According to PBEsol+DMFT, Ba2PtNiS6 (Fm-3m) has an electronic heat capacity coefficient γ of 28.10 mJ/(mol K²).
At the r2SCAN level, AcAlPd4 (Cmmm) shows an energy above hull of 0.0 meV/atom, a cohesive energy of 4.80 eV/atom, a states at Fermi level of 0.25 per eV per atom, an unenhanced Sommerfeld coefficient of 3.48 mJ/(mol K²), a density of 10.01 g/cm³ and a formation energy with spin-orbit coupling of -0.886 eV/atom.
At the PBEsol level, Ag2AlCu (Pmmm) shows a lowest optical phonon at the zone centre (negative if imaginary) of 80.68 cm⁻¹, a mean linear thermal expansion coefficient at 300 K of 17.23 10⁻⁶/K, a mean Grüneisen parameter at 300 K of 2.397, a heat capacity at constant pressure at 300 K of 99.52 J/(mol K) and an entropy at 298.15 K of 150.24 J/(mol K).
According to PBEsol+DMFT, FeN2Sr (Cmce) (+2.25% isotropic strain within the (100) plane) has an electronic heat capacity coefficient γ of 13.136 mJ/(mol K²).
According to r2SCAN, B-type O3Sc2 has an isochoric heat capacity (50 K) of 7.5 J/(mol K), an isochoric heat capacity (100 K) of 30.5 J/(mol K), an isochoric heat capacity (200 K) of 72.5 J/(mol K), an isochoric heat capacity (298 K) of 94.5 J/(mol K), an isochoric heat capacity (600 K) of 115.5 J/(mol K) and an isochoric heat capacity (1000 K) of 121.5 J/(mol K). In experiments on O3Sc2 (Ia-3), the heat capacity is 22.52 cal/(mol K) (298 K).
According to r²SCAN+U, CaFeTeO6 (P312) (remark: Force constants that were fitted to randomly displaced supercells do give a clearly imaginary mode, which these waves may have missed) has a vibrational entropy (50 K) of 9.0 J/(mol K), a vibrational entropy (100 K) of 36.9 J/(mol K), a vibrational entropy (200 K) of 102.6 J/(mol K), a vibrational entropy (298 K) of 162.0 J/(mol K), a vibrational entropy (600 K) of 294.3 J/(mol K) and a vibrational entropy (1000 K) of 403.2 J/(mol K).
At the r²SCAN, harmonic, at constant volume level, Y3Te2Se2 (C2/m) (element: Y) shows a harmonic heat capacity at 298 K by r2SCAN of 168.7 J/(mol K).
At the PET-OMAD-S (machine-learned potential) level, wurtzite AsB (P6_3mc) shows a mean linear thermal expansion coefficient at 300 K of 1.106 10⁻⁶/K, a mean Grüneisen parameter at 300 K of 0.216, a heat capacity at constant pressure at 300 K of 34.78 J/(mol K) and an entropy at 298.15 K of 33.66 J/(mol K). Measurements on AsB (F-43m) find a linear thermal expansion coefficient of 4.2 10⁻⁶/K (298 K, X-ray diffraction), a Grüneisen parameter of 0.82 (295 K, from measured expansion), a heat capacity of 34.98 J/(mol K) (300 K, handbook value) and a standard entropy of 31.5 J/(mol K) (298 K).
According to r²SCAN+rVV10, TaNb5Te12 (C2/m) has an energy above hull of 36 meV/atom, a cohesive energy of 4.51 eV/atom, a states at Fermi level of 0.57 per eV per atom, an unenhanced Sommerfeld coefficient of 24.1 mJ/(mol K²), a density of 7.32 g/cm³ and a formation energy with spin-orbit coupling of -0.488 eV/atom.
At the PBEsol+DMFT level, Ni2Pt5 (I4/mmm) shows an electronic heat capacity coefficient γ of 40.859 mJ/(mol K²).
At the r2SCAN level, Ga2NiSc (Cmcm) shows a volume at 300 K of 15.49 Å³/atom, a density at 300 K of 6.52 g/cm³, a static bulk modulus of 118 GPa, a bulk modulus at 0 K of 116 GPa, a bulk modulus at 300 K of 112 GPa and a heat capacity at constant pressure at 300 K of 96.4 J/(mol K). As measured, it has a volume of 15.59 Å³/atom (diffraction).
At the r2SCAN level, La2MgPt3Sn4 (P-4m2) shows an energy above hull of 34 meV/atom, a cohesive energy of 4.88 eV/atom, a states at Fermi level of 0.36 per eV per atom, an unenhanced Sommerfeld coefficient of 8.5 mJ/(mol K²), a density of 9.74 g/cm³ and a formation energy with spin-orbit coupling of -0.898 eV/atom.
According to r²SCAN, harmonic, Al2IrSi2 (C2/m) has a ratio of the lowest phonon gap's upper edge to its lower (1 if there is no gap) by r2SCAN of 1, a zero-point energy by r2SCAN of 45.5 meV per atom and a vibrational entropy at 298 K by r2SCAN of 127.0 J/(mol K).
According to r2SCAN, MgCdS2 (Cm) has an isochoric heat capacity (50 K) of 25.6 J/(mol K), an isochoric heat capacity (100 K) of 51.6 J/(mol K), an isochoric heat capacity (200 K) of 80.4 J/(mol K), an isochoric heat capacity (298 K) of 90.0 J/(mol K), an isochoric heat capacity (600 K) of 97.2 J/(mol K) and an isochoric heat capacity (1000 K) of 98.8 J/(mol K).
According to PBEsol+DMFT, a sheet of HfVS2Se2 (C2/m) (2 layers) has an electronic heat capacity coefficient γ of 27.564 mJ/(mol K²).
According to r2SCAN, Al3Au4Mg (I4/mmm) has an energy above hull of 102 meV/atom, a cohesive energy of 3.64 eV/atom, a states at Fermi level of 0.25 per eV per atom, an unenhanced Sommerfeld coefficient of 4.72 mJ/(mol K²), a density of 11.33 g/cm³ and a formation energy with spin-orbit coupling of -0.389 eV/atom.
According to PBEsol+DMFT, the (110) face of FeMnTa2 (Fm-3m) (6.4 Å thick layer) has an electronic heat capacity coefficient γ of 24.848 mJ/(mol K²).
According to r2SCAN, Cs4O12RbU3 (Im-3m) has an energy above hull of 58 meV/atom, a cohesive energy of 5.47 eV/atom, a states at Fermi level of 0.52 per eV per atom, an unenhanced Sommerfeld coefficient of 24.6 mJ/(mol K²), a density of 6.80 g/cm³ and a formation energy with spin-orbit coupling of -2.811 eV/atom.
According to PBEsol, Al2As4Ba2Mg (C2/m) has a lowest optical phonon at the zone centre (negative if imaginary) of 48.22 cm⁻¹, a mean linear thermal expansion coefficient at 300 K of 15.09 10⁻⁶/K, a mean Grüneisen parameter at 300 K of 1.369, a heat capacity at constant pressure at 300 K of 215.01 J/(mol K) and an entropy at 298.15 K of 328.95 J/(mol K).
At the r2SCAN level, Mn3Pd12Y (P4/mmm) shows an energy above hull of 16 meV/atom, a cohesive energy of 4.42 eV/atom, a states at Fermi level of 0.77 per eV per atom, an unenhanced Sommerfeld coefficient of 29.0 mJ/(mol K²) and a density of 10.28 g/cm³.
According to r²SCAN+rVV10, AsGaLa2 (Cmcm) has an energy above hull of 24 meV/atom, a cohesive energy of 4.87 eV/atom, a states at Fermi level of 0.53 per eV per atom, an unenhanced Sommerfeld coefficient of 4.96 mJ/(mol K²) and a density of 5.98 g/cm³.
At the r2SCAN level, Mg3AgGa (C2/m) shows an energy above hull of 61 meV/atom, a cohesive energy of 2.28 eV/atom, a states at Fermi level of 0.33 per eV per atom, an unenhanced Sommerfeld coefficient of 3.85 mJ/(mol K²) and a density of 4.33 g/cm³.
At the PBEsol+DMFT level, Sn2V (P6_222) shows an electronic heat capacity coefficient γ of 16.149 mJ/(mol K²).
According to r2SCAN, Co2In3Y3 (Amm2) has an energy above hull of 110 meV/atom, a cohesive energy of 3.98 eV/atom, a states at Fermi level of 0.59 per eV per atom, an unenhanced Sommerfeld coefficient of 11.12 mJ/(mol K²) and a density of 6.72 g/cm³.
At the r2SCAN level, GaSnY2 (P2_1/m) shows an energy above hull of 8 meV/atom, a cohesive energy of 4.41 eV/atom, a states at Fermi level of 0.65 per eV per atom, an unenhanced Sommerfeld coefficient of 6.08 mJ/(mol K²), a density of 5.92 g/cm³ and a formation energy with spin-orbit coupling of -0.831 eV/atom.
According to PET-OMAD-S (machine-learned potential), CSi7 (Amm2) has a lowest optical phonon at the zone centre (negative if imaginary) of 66.09 cm⁻¹, a mean linear thermal expansion coefficient at 300 K of 0.992 10⁻⁶/K, a mean Grüneisen parameter at 300 K of 0.161, a heat capacity at constant pressure at 300 K of 153.28 J/(mol K) and an entropy at 298.15 K of 147.20 J/(mol K).
According to r2SCAN, Mg3Ni2In2 (R-3m) has an energy above hull of 15 meV/atom, a cohesive energy of 2.93 eV/atom, a states at Fermi level of 0.31 per eV per atom, an unenhanced Sommerfeld coefficient of 5.11 mJ/(mol K²) and a density of 5.66 g/cm³.
At the r²SCAN+rVV10 level, Cl9Rb3Sc2 (R-3c) shows an isochoric heat capacity (50 K) of 150 J/(mol K), an isochoric heat capacity (100 K) of 242 J/(mol K), an isochoric heat capacity (200 K) of 309 J/(mol K), an isochoric heat capacity (298 K) of 329 J/(mol K), an isochoric heat capacity (600 K) of 344 J/(mol K) and an isochoric heat capacity (1000 K) of 347 J/(mol K).
At the ab initio molecular dynamics (r²SCAN, at a learned potential's melting point) level, CuSc3Si3 (C2/m) shows a heat of fusion by ab initio dynamics of 238.0 kJ/mol, a change of volume on melting of 8.5 %, a volume of the crystal at the calculated melting point, by ab initio dynamics of 18.24 Å³ per atom, a density of the melt at the calculated melting point, by ab initio dynamics of 3.39 g/cm³, a mean diffusion coefficient of the melt's atoms at the calculated melting point, by ab initio dynamics of 2.6 10⁻⁵ cm²/s and a density of states at the Fermi level of the melt at the calculated melting point, by ab initio dynamics of 0.63 per eV and atom.
According to r2SCAN, Ge2NiPt (Pmn2_1) has an energy above hull of 24 meV/atom, a cohesive energy of 4.88 eV/atom, a states at Fermi level of 0.30 per eV per atom, an unenhanced Sommerfeld coefficient of 2.80 mJ/(mol K²), a density of 11.06 g/cm³ and a formation energy with spin-orbit coupling of -0.341 eV/atom.
According to PBEsol+DMFT, Hf2Se3Te3V (P3m1) (cell parameters taken from Hf2TaSe3Te3) has an electronic heat capacity coefficient γ of 42.489 mJ/(mol K²).
According to PET-MAD, anharmonic (SCPH), at 300 K, on a structure that the potential relaxed and DFT didn't, Ag2Ga2TeSe3 (C2) (temperature: 300) has a volume at 300 K by SCPH in a learned potential of 26.45 Å³ per atom and a vibrational entropy at 300 K by SCPH in a learned potential of 336.0 J/(mol K).